Computed values

At the DFT (r2SCAN) level, monoclinic Ta₃NbRu (space group C2/m) shows a unscreened plasma energy of free electrons of 4.33 eV, a least unscreened plasma energy over polarisations of 3.69 eV, a lowest plasmon of 22.88 eV, a plasmonic quality −ε1/ε2 at 633 nm of 0.18, a sunlight absorbed by an opaque piece of 35 % and a daylight through a 10 nm film of 16 %. According to DFT (r2SCAN), trigonal BaAl(PO₄)₂ (space group P-3m1) has a bulk modulus of 84 GPa. At the hybrid DFT (HSE06) level, trigonal ZnMnTeO₆ (space group P-31c) shows a sizes of the largest moments within atomic spheres (Mn) of 2.61 μB. According to DFT (r2SCAN), a (010) slab of monoclinic LaP₂ (lanthanum diphosphide) (space group Cc) (top layer P, then La) has an outer atoms move out from slab middle (P) of 0.04 Å. According to DFT (r2SCAN), tetragonal NbNi₄Zn₅ (space group P4/mmm) (remark: metallic, and in good metals electrons carry most of the heat) has a bulk over shear modulus of 3.41, a longitudinal sound speed of 5.15 km/s, a transverse sound speed of 2.36 km/s, a mean sound speed of 2.66 km/s, a Debye temperature of 342 K and a minimum lattice thermal conductivity of 1.0 W/(m K). At the hybrid DFT (HSE06) level, a (001) slab of orthorhombic BaTb₂S₄ (space group Pnma) (top layer S, then BaS, from the bulk band edges) (remark: 4f levels left out) shows a surface electron affinity of 3.6 eV. At the DFT (r2SCAN) level, cubic Li₂CuSb (space group F-43m) shows a volume of 16 Å³/atom. At the DFT (r2SCAN) level, monoclinic BaRhSn (space group P2₁/c) shows a mean Bader charge (Ba) of 1.25 e, a mean Bader charge (Rh) of -1.03 e and a mean Bader charge (Sn) of -0.22 e. When Fe2O3 (R-3c) is measured, the saturation moment per atom is 0.002 μB (α (hematite), in a saturating field, along perpendicular to [111], weak ferromagnetic moment of canted antiferromagnet). At the LAK level, rhombohedral Fe₂O₃ (ferric oxide) (space group R-3c) (remark: doubtful: the result may owe much to the strain of another method's geometry) shows a net moment of 2.0 μB/atom. According to DFT (r2SCAN), orthorhombic NbW₃Mo₂ (space group Imma) has a density of 14.37 g/cm³, an energy above competing phases of 9 meV/atom, a cohesive energy of 7.00 eV/atom and a states at Fermi level of 0.40 per eV per atom. According to DFT (r2SCAN), tetragonal SrCo₂Ga₂B (space group P4/mmm) has a volume of 15 Å³/atom. According to DFT (r2SCAN), orthorhombic Pd₈SnBi₂ (space group Immm) has a permittivity at 633 nm (ε1) of -7.8 and a permittivity at 633 nm (ε2) of 20. According to DFT (r2SCAN), monoclinic BiFeO (space group C2/m) has a largest atomic moment of 3.27 μB, a magnetisation of 0.00 T, a size of the spin polarisation at Fermi level of 0.00 % and a lead of parallel spins over the best other order of -93 meV per magnetic atom. At the r2SCAN+rVV10 level, PbZnSSe (space group P63mc) (at 2 GPa) shows a change in volume of -3.950 %. At the DFT (r2SCAN) level, rhombohedral Mn₃FeS₆ (space group R-3) shows an elastic constant (C11) of 117 GPa, an elastic constant (C12) of 32.1 GPa, an elastic constant (C13) of 27.2 GPa, an elastic constant (C33) of 94.8 GPa, an elastic constant (C44) of 31.4 GPa and an elastic constant (C14) of 2.6 GPa. According to r2SCAN+rVV10, trigonal HfTiO (space group P3m1) has an energy of formation of -1.9 eV/atom. According to PET-OMAD-S (machine-learned potential), trigonal Pb₃Zn₃Se₄Te₂ (space group P3m1) (remark: without LO-TO splitting) has a top optical phonon of 204 cm-1. At the SevenNet-l3i5 (machine-learned potential) level, cubic PdZn₃N (space group Pm-3m) (remark: without LO-TO splitting) shows a top optical phonon of 548 cm-1. At the DFT (r2SCAN) level, SrRuO3 (space group I4/mcm) shows a lowest optical phonon at the zone centre (negative if imaginary) of -86.86 cm⁻¹. In experiments on SiO2 (Cc), the formation enthalpy is -907.4 kJ/mol (298.15 K, assessed thermochemical data). At the DFT (r2SCAN) level, monoclinic SiO₂ (silica) (space group Cc) shows an energy of formation of -3.0 eV/atom. According to DFT (r2SCAN), Ag3Zn12Ga (space group P4/mmm) has a colour CIELAB (L*) of 94, a colour CIELAB (a*) of 2, a colour CIELAB (b*) of 3 and a colour CIELAB (C*) of 3. At the DFT (r2SCAN) level, hexagonal Pt₂Si₃ (space group P6₃/mmc) shows a density of states within about 0.2 eV of the Fermi level of 0.252 states/eV per atom. At the HSE06 with spin–orbit coupling level, holes in the valence band of triclinic CdC₂O₂N₂H₆I₂ (space group P-1) shows a highest power factor over relaxation time (300 K) of 20 ×10¹⁰ W/(m K² s), a highest power factor over relaxation time (600 K) of 28 ×10¹⁰ W/(m K² s) and a highest power factor over relaxation time (900 K) of 32 ×10¹⁰ W/(m K² s). According to DFT (LDA), orthorhombic BaNiGe (space group Pnma) has a shear modulus of 23 GPa and a Young's modulus of 61 GPa.